First-principles data

| Crystal | Symmetry | System | Method | Remark | Result | experimental value |
|---|---|---|---|---|---|---|
| SnTe2 | P-3m1, No. 164 | - | r²SCAN+rVV10 | - | exfoliation energy 18.9 meV/Å²; exfoliation energy 94 meV/atom; layer work function 5.33 eV; layer thickness between outermost nuclei 3.50 Å; layer strain when freed -1.0 % | - |
| NiRuGe2 | Pmc21, No. 26 | - | DFT-r2SCAN | - | states at the Fermi level per eV per atom of its element (Ni 3d) 0.15; states at the Fermi level per eV per atom of its element (Ru 4d) 0.20; states at the Fermi level per eV per atom of its element (Ge 4s) 0.011; states at the Fermi level per eV per atom of its element (Ge 4p) 0.078 | - |
| Ni2VGa | Fm-3m | - | optB88-vdW | - | energy of formation -0.3 eV per atom | - |
| TiCuAl2 | I-4m2, No. 119 | - | DFT-r2SCAN | without LO-TO splitting | top optical phonon 366 cm⁻¹ | - |
| InUCl4 | C2/c, No. 15 | - | r²SCAN+U | - | effective density of valence states at 300 K 3.2e+20 per cm³; distance to the next valence band of its spin 0.00 eV; distance to the valence top of the other spin 1.58 eV | - |
| ScZr2Al | Cmcm, No. 63 | - | DFT-r2SCAN | - | plasma frequency 2.65 eV; rms Fermi velocity 2.43 ×10⁵ m/s; resistivity times mean free path 18.8 ×10⁻¹⁶ Ω m²; lowest plasma frequency 2.21 eV; highest plasma frequency 2.89 eV; resistivity times mean free path along best axis 16.5 ×10⁻¹⁶ Ω m² | - |
| Sr2CaPd2Pt7 | R-3m, No. 166 | - | DFT-r2SCAN | - | shear modulus 59.5 GPa; Young's modulus 157 GPa; Poisson ratio 0.32; density 13.1 g/cm³; hydrostatic bulk modulus 146 GPa; universal anisotropy index 0.19 | - |
| Cs2K3NpO6 | C2/m | - | DFT-r2SCAN | - | volume 21 Å³ per atom | - |
| PdPb | Pnma, No. 62 | - | MN15-L | - | density of states within about 0.4 eV of the Fermi level 0.336 states/eV per atom | - |
| SrCu2S2 | Pnma, No. 62 | 300 K | DFT-r2SCAN | - | lattice thermal conductivity 1.2 W/(m K); isotopically pure lattice thermal conductivity 1.2 W/(m K); lattice thermal conductivity in 100 nm grains 1.0 W/(m K); lattice thermal diffusivity 0.56 mm²/s; isochoric heat capacity 2.17 MJ/(m³ K); heat capacity weighted anharmonic linewidth percent of frequency 6.3 | - |
| NaFeS3 | R-3, No. 148 | +2% biaxial (0001) strain at constant perpendicular cell length | DFT-HSE06 | - | energy relative to the unstrained cell 7.358 meV/atom; mean in-plane stress, positive in tension 2.931 GPa | - |
| HgNi | Pm-3m, No. 221 | - | rev-vdW-DF2 | - | volume 15 Å³ per atom | HgNi (P4/mmm): volume 13.99 Å³/atom (diffraction) |
| β-Ga2O3–β-AlGaO3 heterointerface, coherently strained to (010)-oriented β-Al0.25Ga1.75O3 | - | - | a dielectric-dependent hybrid+SOC | - | electron barrier from the first layer into the second 1.08 eV; calculated first layer's gap 5.11 eV; calculated second layer's gap 6.19 eV | - |
| Ti2NbAu | P4/mmm, No. 123 | in the Zr2NbAu lattice | DFT-r2SCAN | - | calculated band gap 0.0 eV | - |
| TlMnAs3S6 | P31c, No. 159 | - | r²SCAN and PBEsol+U | - | highest polar longitudinal frequency 394 cm-1 | - |
| Ti6CuGa | P4/mmm, No. 123 | - | a learned potential, harmonic, on a structure that the potential relaxed and DFT didn't | - | lowest optical phonon at Γ (negative if imaginary) by a learned potential 85 cm⁻¹; highest phonon at Γ without the LO shift by a learned potential 292 cm⁻¹; lowest phonon among the waves that double the cell (negative if imaginary) by a learned potential 43 cm⁻¹; most imaginary phonon (negative, or 0 if there is none) by a learned potential 0 cm⁻¹; top of the phonon spectrum by a learned potential 292 cm⁻¹; mean phonon frequency by a learned potential 188 cm⁻¹ | - |
| Cs2MoF5 | P4/mmm, No. 123 | (001) biaxial strain, ε = +1.5% | DFT-r2SCAN | not the ground state | largest spin moment on one atom 1.951 μB; energy relative to the unstrained cell 1.160 meV/atom; mean in-plane stress, positive in tension 0.526 GPa | - |
| MgPt2Si2 | C2/m, No. 12 | - | DFT-r2SCAN | - | states at Fermi level with spin-orbit coupling 0.26 per eV per atom; cohesive energy with spin-orbit coupling 4.97 eV/atom | - |
| Cd3PClI2 | Pm, No. 6 | - | DFT-r2SCAN | - | lowest optical phonon at the zone centre (negative if imaginary) 25.64 cm⁻¹; mean electronic relative permittivity 4.674; long-wavelength refractive index (mean over directions) 2.162 | - |
| Y4ScS5 | I4/mmm | - | DFT-r2SCAN | - | bulk modulus 100 GPa | - |
| FrAlSe2 | C2/c | - | r²SCAN+rVV10 | - | mean Bader charge (Fr) 0.83 e; mean Bader charge (Al) 2.24 e; mean Bader charge (Se) -1.53 e | - |
| Ti2Pd9Pt | P4/mmm, No. 123 | - | DFT-r2SCAN | - | nearest neighbours (Ti–Pd) 2.67 Å; nearest neighbours (Pd–Pd) 2.73 Å; nearest neighbours (Pd–Pt) 2.76 Å | - |
| Hf3S4Te2 | C2/m, No. 12 | - | HSE06+D3(BJ) | - | calculated band gap 0.0 eV | - |
| CuInZrTeSe2 | Cmcm, No. 63 | - | r²SCAN+rVV10 | - | wavelength (dip in reflectance) 400 nm; reflectance (dip in reflectance) 36 % | - |